First-principles data

DFT-r2SCAN run on Lu4Te3S3 in Pm finished: directional harmonic mean hole mass ⟨1/m_h*⟩⁻¹ = 0.385 m_e, highest phonon frequency at q = 0 for the cell used in the calculation = 297.7 cm⁻¹
DFT-PBEsol run on Cu3VS3Te in R3m finished: directional harmonic mean hole mass ⟨1/m_h*⟩⁻¹ = 0.543 m_e, isotropic shear modulus μ (Hill approximation) = 27.35 GPa, aggregate Young's modulus Y (VRH) = 68.74 GPa, elastic constant C11 = 79.53 GPa, elastic constant C12 = 26.38 GPa
r2SCAN+D3(BJ) run on HfZrTiPtS8 in P2/m finished: directional harmonic mean hole mass ⟨1/m_h*⟩⁻¹ = 0.838 m_e, median ħω of optical transitions = 3.260 eV
DFT-r2SCAN run on AuScS2 in R-3m finished: directional harmonic mean hole mass ⟨1/m_h*⟩⁻¹ = 0.421 m_e
TASK run on CrO in P42/mmc, -2.4% equibiaxial strain in (001) finished: directional harmonic mean hole mass ⟨1/m_h*⟩⁻¹ = 2.624 m_e, largest atomic spin magnetic moment = 3.527 μ_B
GLLB-SC run on CdHgZn2Te4 in Pm, +2.4% biaxial strain in the (001) plane, other dimensions held finished: directional harmonic mean hole mass ⟨1/m_h*⟩⁻¹ = 0.132 m_e
DFT (LDA) run on C16H11N3 in P-1, at 1 GPa finished: directional harmonic mean hole mass ⟨1/m_h*⟩⁻¹ = 2.020 m_e
DFT-PBEsol run on orthorhombic FeSi2, -2% equibiaxial strain in (010) finished: directional harmonic mean hole mass ⟨1/m_h*⟩⁻¹ = 0.268 m_e, energy difference ΔE with respect to the unstrained lattice = 12.77 meV per atom, average in-plane stress (tensile positive) = -8.740 GPa [measured: unstrained FeSi2 (Cmce): hole mass = 0.9 m_e (multi-band fit to Udono's measured conductivity)]
rVV10 run on Mg2BrI3 in Pm finished: directional harmonic mean hole mass ⟨1/m_h*⟩⁻¹ = 0.674 m_e, isotropic shear modulus μ (Hill approximation) = 10.12 GPa, aggregate Young's modulus Y (VRH) = 25.86 GPa, Poisson's ratio (Voigt–Reuss–Hill average) = 0.278
DFT-PBEsol run on TiGe3C4 in R3m finished: directional harmonic mean hole mass ⟨1/m_h*⟩⁻¹ = 0.531 m_e, isotropic shear modulus μ (Hill approximation) = 97.78 GPa, aggregate Young's modulus Y (VRH) = 248.0 GPa, elastic constant C11 = 361.1 GPa, elastic constant C12 = 99.05 GPa
BEEF-vdW run on Sn5CdTeSe5 in Cm finished: directional harmonic mean hole mass ⟨1/m_h*⟩⁻¹ = 0.183 m_e
DFT-r2SCAN run on Cu2InGaO4 in Pnnm (remark: doubtful) finished: directional harmonic mean hole mass ⟨1/m_h*⟩⁻¹ = 3.066 m_e
DFT-PBEsol run on Ta2NbVO10 in Cm finished: directional harmonic mean hole mass ⟨1/m_h*⟩⁻¹ = 3.008 m_e
DFT-r2SCAN run on ZnSnGeO5 in C2/c (remark: doubtful) finished: directional harmonic mean hole mass ⟨1/m_h*⟩⁻¹ = 1.534 m_e
GLLB-SC run on Zn2Cd2SSeTe2 in Amm2 finished: directional harmonic mean hole mass ⟨1/m_h*⟩⁻¹ = 0.238 m_e
DFT-PBEsol run on Na3Ba3Sb2Bi in P-62m, +2.4% shear strain between [11-20] and [0001] finished: directional harmonic mean hole mass ⟨1/m_h*⟩⁻¹ = 0.203 m_e, energy difference ΔE with respect to the unstrained lattice = 1.489 meV per atom, shear stress = 0.573 GPa
DFT-r2SCAN run on AlGa5N6 in R3 finished: directional harmonic mean hole mass ⟨1/m_h*⟩⁻¹ = 0.498 m_e, isotropic shear modulus μ (Hill approximation) = 115.6 GPa, aggregate Young's modulus Y (VRH) = 290.7 GPa, elastic constant C11 = 369.1 GPa, elastic constant C12 = 134.6 GPa
DFT-r2SCAN run on NaAs3O4I2 in Amm2, at a pressure of 8 GPa finished: directional harmonic mean hole mass ⟨1/m_h*⟩⁻¹ = 0.520 m_e
BEEF-vdW run on LiNbIrTl in F-43m finished: directional harmonic mean hole mass ⟨1/m_h*⟩⁻¹ = 0.273 m_e
DFT-PBEsol run on Na2ThP2 in P-3m1 (remark: doubtful) finished: directional harmonic mean hole mass ⟨1/m_h*⟩⁻¹ = 1.105 m_e
DFT-r2SCAN run on BaPbPCl in R3m finished: directional harmonic mean hole mass ⟨1/m_h*⟩⁻¹ = 1.194 m_e, isotropic shear modulus μ (Hill approximation) = 12.58 GPa, aggregate Young's modulus Y (VRH) = 31.82 GPa, elastic constant C11 = 54.97 GPa, elastic constant C12 = 17.09 GPa
optB88-vdW run on SrBiO3 in P21/c, +3% biaxial strain in the (010) plane finished: directional harmonic mean hole mass ⟨1/m_h*⟩⁻¹ = 1.064 m_e
mTASK run on delafossite CuAlO2 in R-3m, uniaxially strained by -2% along [0001] (remark: doubtful) finished: directional harmonic mean hole mass ⟨1/m_h*⟩⁻¹ = 2.807 m_e [measured: unstrained CuAlO2 (delafossite 3R, R-3m): hole mass = 0.6 m_e (single crystal, in the basal plane, 300 K, ARPES)]
DFT-PBEsol run on Mg2SiS4 in P-3m1, uniaxial [11-20] strain of +2%, laterally clamped finished: directional harmonic mean hole mass ⟨1/m_h*⟩⁻¹ = 1.860 m_e, energy difference ΔE with respect to the unstrained lattice = 1.789 meV per atom, uniaxial stress σ (positive in tension) = 1.477 GPa
TASK run on FrRb3I4 in Cmmm (remark: doubtful) finished: directional harmonic mean hole mass ⟨1/m_h*⟩⁻¹ = 1.654 m_e
v2-sregTM run on CdPb3Se3Te in R3m finished: directional harmonic mean hole mass ⟨1/m_h*⟩⁻¹ = 0.484 m_e
TASK run on RbLiCuAs in P21/m, +1% equibiaxial strain in (001) (remark: doubtful) finished: directional harmonic mean hole mass ⟨1/m_h*⟩⁻¹ = 0.354 m_e
AM05 run on Mg2CuAs2O8 in P-1 (remark: doubtful) finished: directional harmonic mean hole mass ⟨1/m_h*⟩⁻¹ = 3.384 m_e
DFT-PBEsol run on CuAlF6 in P-3 (remark: doubtful) finished: directional harmonic mean hole mass ⟨1/m_h*⟩⁻¹ = 6.052 m_e, largest atomic spin magnetic moment = 0.926 μ_B, relative energy vs. R-3 ordering = -37.74 meV per atom